r2SCAN+rVV10 gives orthorhombic Zn3HgSe4 [No. 31] a Cv (T = 50 K) of 76.0 J/(mol K), a Cv (T = 100 K) of 139.2 J/(mol K), a Cv (T = 200 K) of 180.0 J/(mol K), a Cv (T = 298 K) of 190.4 J/(mol K), a Cv (T = 600 K) of 196.8 J/(mol K) and a Cv (T = 1000 K) of 198.4 J/(mol K). r2SCAN gives orthorhombic MnCuAsS4 [No. 74] a S_vib(50 K) of 17.5 J/(mol K), a S_vib(100 K) of 63.0 J/(mol K), a S_vib(200 K) of 147.7 J/(mol K), a S_vib(298 K) of 209.3 J/(mol K), a S_vib(600 K) of 325.5 J/(mol K) and a S_vib(1000 K) of 413.7 J/(mol K). In experiments on Ca2Nb2O7 (P21), the standard entropy is 212.4 J/(mol K) (298.15 K, relaxation calorimetry). a learned potential, harmonic, on a structure that the potential relaxed and DFT didn't predicts that orthorhombic calcium pyroniobate (Ca2Nb2O7) [No. 33] has an edge ratio ν_high/ν_low of the lowest-lying vibrational band gap predicted by an ML potential (1 for a gapless spectrum) of 1.03, a zero-point vibrational energy (ZPVE) from a machine-learning interatomic potential of 64.6 meV per atom and a S_vib (298 K, MLIP) of 228 J/(mol K). r2SCAN predicts that orthorhombic Pt3Co2Fe [No. 65] has a ΔE_hull of 20 meV per atom, an atomization energy per atom of 5.42 eV per atom, a DOS at EF of 0.55 per eV per atom, a band-structure Sommerfeld coefficient γ_band of 7.74 mJ/(mol K²), a crystal density of 15.43 g/cm^3 and a SOC-corrected formation energy of -0.210 eV per atom. r2SCAN gives cubic IrCoMnSi [No. 216] a S_vib(50 K) of 6.4 J/(mol K), a S_vib(100 K) of 27.6 J/(mol K), a S_vib(200 K) of 72.8 J/(mol K), a S_vib(298 K) of 106.8 J/(mol K), a S_vib(600 K) of 172.8 J/(mol K) and a S_vib(1000 K) of 222.8 J/(mol K). r2SCAN gives rhombohedral Ti2ZrC2 [No. 166] a ΔE_hull of 96 meV per atom, an atomization energy per atom of 6.86 eV per atom, a DOS at EF of 0.58 per eV per atom, a band-structure Sommerfeld coefficient γ_band of 6.80 mJ/(mol K²) and a crystal density of 5.21 g/cm^3. PBEsol+DMFT gives orthorhombic Ti5C2N3 [No. 71] ((001) plane strained biaxially by +1.5%) a Sommerfeld coefficient γ of 9.61 mJ/(mol K²). r2SCAN predicts that monoclinic Zn2Ni3La2 [No. 12] has a ΔE_hull of 43 meV per atom, an atomization energy per atom of 3.85 eV per atom, a DOS at EF of 0.48 per eV per atom, a band-structure Sommerfeld coefficient γ_band of 7.91 mJ/(mol K²) and a crystal density of 6.98 g/cm^3. PBEsol+DMFT gives tetragonal AlGaCo2 [No. 123] a Sommerfeld coefficient γ of 5.848 mJ/(mol K²). r2SCAN+rVV10 gives cubic Hg3MgS4 [No. 215] a S_vib(50 K) of 80.0 J/(mol K), a S_vib(100 K) of 146.4 J/(mol K), a S_vib(200 K) of 248.0 J/(mol K), a S_vib(298 K) of 319.2 J/(mol K), a S_vib(600 K) of 452.8 J/(mol K) and a S_vib(1000 K) of 552.8 J/(mol K). r2SCAN+rVV10 gives rhombohedral InSbTe2 [No. 160] a S_vib(50 K) of 49.2 J/(mol K), a S_vib(100 K) of 104.8 J/(mol K), a S_vib(200 K) of 170.0 J/(mol K), a S_vib(298 K) of 209.2 J/(mol K), a S_vib(600 K) of 278.4 J/(mol K) and a S_vib(1000 K) of 329.6 J/(mol K). PBEsol+DMFT predicts that tetragonal PtCo3 [No. 139] has a Sommerfeld coefficient γ of 51.40 mJ/(mol K²). PBEsol+DMFT gives cubic Os3Nb [No. 221] a Sommerfeld coefficient γ of 9.980 mJ/(mol K²). r2SCAN, harmonic predicts that ZrV2O7 [Pa-3] has a first phonon band gap edge ratio from r2SCAN (upper/lower, 1 when there is no gap) of 1.07, a vibrational zero-point energy at the r²SCAN level of 72.2 meV per atom and a lattice vibrational entropy (r2SCAN, T = 298 K) of 218 J/(mol K). r2SCAN gives cubic trinickel silicide (Ni3Si) [No. 221] a S_vib(50 K) of 4.4 J/(mol K), a S_vib(100 K) of 22.8 J/(mol K), a S_vib(200 K) of 66.0 J/(mol K), a S_vib(298 K) of 100.0 J/(mol K), a S_vib(600 K) of 165.6 J/(mol K) and a S_vib(1000 K) of 215.6 J/(mol K). In experiments on MnB2 (P6/mmm), the Sommerfeld coefficient is 2.799 mJ/(mol K²) and the density is 5.3 g/cm³. r2SCAN predicts that AlB2-type manganese diboride (MnB2) has a ΔE_hull of 3 meV per atom, an atomization energy per atom of 5.54 eV per atom, a DOS at EF of 0.08 per eV per atom, a band-structure Sommerfeld coefficient γ_band of 0.54 mJ/(mol K²) and a crystal density of 5.38 g/cm^3.